Cd2Hg2ZnSe5 in R3m, +1.2% biaxial strain in the (10-10) plane by r²SCAN -> total energy per atom referenced to zero strain 1.835 meV atom⁻¹, direction-averaged in-plane stress σ_ip (positive for tension) 0.879 GPa
CaMg7Cu5 in Imm2 by r²SCAN -> Ca 3d partial density of states at the Fermi level per eV per Ca atom 0.73, Cu 3d partial density of states at the Fermi level per eV per Cu atom 0.065
CsMn4O8 in C2/m by r2SCAN+U -> heat of formation -1.94 eV per atom
Mg2Al2Se5 in P-3m1 by PBEsol, with the gap widened to HSE06's -> electronic dielectric constant with a scissor shift to the HSE06 band gap 5.6, static dielectric constant ε_0 with a scissor correction to the HSE06 gap 10.2
lanthanum pyrosilicate in P1, T = 300 K by r²SCAN -> κ_ph 2.1 W m⁻¹ K⁻¹, κ_lat without phonon-isotope scattering 2.1 W m⁻¹ K⁻¹, lattice thermal conductivity at a grain size of 100 nm 1.6 W m⁻¹ K⁻¹, phonon thermal diffusivity D_ph 0.96 mm²/s, isochoric heat capacity per unit volume 2.18 MJ/(m³ K), anharmonic phonon line width in % of frequency (heat-capacity-weighted average) 2.0
Cs2AlP3O10 in P2_1/c by r²SCAN -> energy separation ΔE to the next valence band 0.00 eV
MgO(100) (Fm-3m)/PtGeSe(010) (Pca2_1) heterointerface by r2SCAN+rVV10 with HSE06 band edges -> valence-band offset (MgO minus PtGeSe) -0.772 eV, conduction-band offset (MgO minus PtGeSe) 5.02 eV
RuTaO4 in I4_1md by HSE -> calculated band gap E_g 1.44 eV
(100) lanthanum chromium triantimonide surface in Pbcm, terminated by 1.5 Sb (out of 2 Sb) over La by r2SCAN+rVV10 -> work function φ 5.05 eV
Zr5Se8 in R-3m by GGA-PBEsol -> density of electronic states g(E) within roughly 0.4 eV on either side of the Fermi level 0.416 states/eV per atom
Ba4BiAsCl2 in P2/m by r2SCAN+rVV10 shifted to the HSE06 gap -> calculated absorption threshold measured from the band-gap energy 0.11 eV, direct absorption onset at α = 10 μm⁻¹ 1.94 eV, optical absorption coefficient for vertical transitions at a wavelength of 589 nm 12 per μm, photovoltaic efficiency limit of a 0.5 μm film from direct optical transitions 29.6 %
NiPd4In5 in P4/mmm by r²SCAN -> real part of the dielectric function at 633 nm -2.0, imaginary dielectric function ε_2(633 nm) 8.5
Ba3BiN in P63/mmc by r2SCAN shifted to the HSE06 gap + spin-orbit coupling -> calculated absorption threshold measured from the band-gap energy 0.07 eV, direct absorption onset at α = 10 μm⁻¹ 1.72 eV, optical absorption coefficient for vertical transitions at a wavelength of 589 nm 19 per μm, photovoltaic efficiency limit of a 0.5 μm film from direct optical transitions 30.5 %
C5H15Cl2NPW in P-1 by r2SCAN+rVV10 -> heat of formation -0.32 eV per atom
La2CoS in Cmcm by r2SCAN+rVV10 -> electric field gradient V_zz at Co 1.31 ×10²¹ V/m², asymmetry parameter of the electric field gradient at Co 0.03, magnitude of the Co quadrupole coupling constant 13.3 MHz, position of the highest-frequency peak in the cobalt NQR spectrum 2.85 MHz, electric field gradient V_zz at S 0.65 ×10²¹ V/m², asymmetry parameter of the electric field gradient at S 0.27
Hf6RuGa2 in P-62m by r²SCAN -> lightness in the CIE L*a*b* color space 74, a* 1, CIE b* -3, CIE 1976 a,b chroma 3
Bi2Ga4O9 in Pbam by r²SCAN -> rate of change of the band gap with pressure -16.5 meV/GPa, calculated band gap volume deformation potential 1.70 eV, calculated derivative of the smallest direct gap with respect to ln V 2.40 eV, bulk modulus under hydrostatic loading 103 GPa; vs observed: bulk modulus 102 GPa (synchrotron powder XRD in diamond anvil cell)
K2EuNb5O15 in Pbam by r²SCAN -> electric field gradient V_zz at K 1.43 ×10²¹ V/m², asymmetry parameter of the electric field gradient at K 0.47, magnitude of the K quadrupole coupling constant 2.09 MHz, position of the highest-frequency peak in the potassium NQR spectrum 1.08 MHz
BaCuO2 in P4/mmm by r²SCAN -> average volume of barium atoms by Bader partitioning 22.2 Å3, average volume of copper atoms by Bader partitioning 12.8 Å3, average volume of oxygen atoms by Bader partitioning 12.7 Å3
(21-34) ordered Sr0.5Ca0.5O surface in R-3m, terminated by SrCaO2 over SrCaO2, from the bulk band edges by HSE -> surface ionisation energy 4.73 eV
(101) Hf5AlSn2 surface in I4/mcm, terminated by Hf over Sn by r²SCAN -> shift of the outer Hf atoms toward the vacuum, relative to the slab midplane -0.27 Å
AgInAt4 in I-4, (001) in-plane biaxial strain of +0.8% by GGA-PBEsol (remark: without LO-TO splitting) -> highest Γ-point phonon frequency 151 cm-1
CuCd2InS4 in I-42m by rev-vdW-DF2 -> mean atomic volume 23.8 A^3/atom
Cu4Al in I4/m by r²SCAN -> elastic constant C16 -35.8 GPa
C4H12Cu3Mo2N2O10 in P-1 by r2SCAN+U+rVV10 -> Néel point 28 K, T_MF 61 K, asymptotic Curie temperature -46 K, spin-wave bandwidth 36 meV, largest spin-wave velocity 15 km s⁻¹, velocity of the slowest spin waves 3.0 km s⁻¹
Sr2TbCu2GaO7 in Ima2 by r²SCAN (remark: 4f levels left out) -> E_above_hull 0.0 meV atom⁻¹, theoretical density 6.34 g/cc, μ_net without 4f moments 0.00 μB per formula unit
V2FeNiIr2Al2 in P-4m2 by r²SCAN -> V spin moment magnitude (with SOC) 0.48 Bohr magnetons, Fe spin moment magnitude (with SOC) 2.33 Bohr magnetons, Ni spin moment magnitude (with SOC) 0.63 Bohr magnetons, net spin moment with SOC 1.75 μB per formula unit
CaHfZn2 in P4/mmm by r²SCAN -> number of electrons in occupied 5d states per Hf atom 3.7, barycentre of the filled part of the Hf 5d band referenced to the Fermi energy -2.02 eV, number of electrons in occupied 3d states per Zn atom 9.9, barycentre of the filled part of the Zn 3d band referenced to the Fermi energy -7.39 eV
double perovskite strontium magnesium tungstate in I4/m, Sr-site Li by r2SCAN with HSE06 band edges -> zero-phonon line for electron capture in charge state 0 3.58 eV, Franck-Condon shift d_FC for capture of an electron by a center of charge 0 1.34 eV, mean phonon energy ħω for electron capture at q = 0 51 meV, lower limit of the Huang-Rhys parameter for electron capture at q = 0 26.6, classical barrier for electron capture by multiphonon emission at a center of charge 0 0.93 eV, vertical emission energy for radiative electron capture by the 0 state 2.24 eV
Ba3Pb2PaO9 in P-3m1 by r²SCAN -> first-neighbor distance r(Pa–O) 2.15 Å, first-neighbor distance r(Pb–O) 2.19 Å, first-neighbor distance r(Ba–O) 2.97 Å
GdNbO4 in C2/c, temperature: 300, grain: 20 by Boltzmann equation in PET-OMat, on a structure that the potential relaxed and DFT didn't (remark: without scattering by spins) -> MLIP-based phonon thermal conductivity in the b direction at 300 K from Boltzmann transport theory 2.27 W m⁻¹ K⁻¹, c-axis κ_lat at 300 K from Boltzmann transport with a machine-learned force field 3.23 W m⁻¹ K⁻¹, κ_l,avg (grain size 20 nm, 300 K, MLIP-BTE) 2.03 W m⁻¹ K⁻¹
hexagonal close-packed europium by r²SCAN -> shear modulus G 6.7 GPa, Young modulus 17.4 GPa, lateral contraction ratio ν 0.29, theoretical density 5.91 g/cc, elastic anisotropy index Aᵁ 3.3; vs observed: Eu (Im-3m): Young's modulus 18.2 GPa (CRC handbook value), Poisson's ratio 0.152 (CRC handbook value), density 5.24 g/cm³ (given as specific gravity); Eu (bcc, Im-3m): shear modulus 7.8 GPa (300 K)